When tetragonal AgBa2Ga4Si3 (P-4m2) is calculated with DFT (r2SCAN), the average volume per atom is 21.9 Å^3/atom.
We ran DFT (LDA) on hexagonal C2InSSc4 (P-6m2) and found that its average volume per atom is 16.1 Å^3/atom.
When permingeatite (Cu3SbSe4) is calculated with DFT-PBEsol, the average volume per atom is 22.3 Å^3/atom. In experiments on Cu3SbSe4 (I-42m), the volume is 22.59 Å³/atom (diffraction).
When monoclinic C5H6ClN3O3 (P21/c) is calculated with r2SCAN+rVV10, the average volume per atom is 9.9 Å^3/atom. In experiments on it, the volume is 10.85 Å³/atom (299 K, diffraction).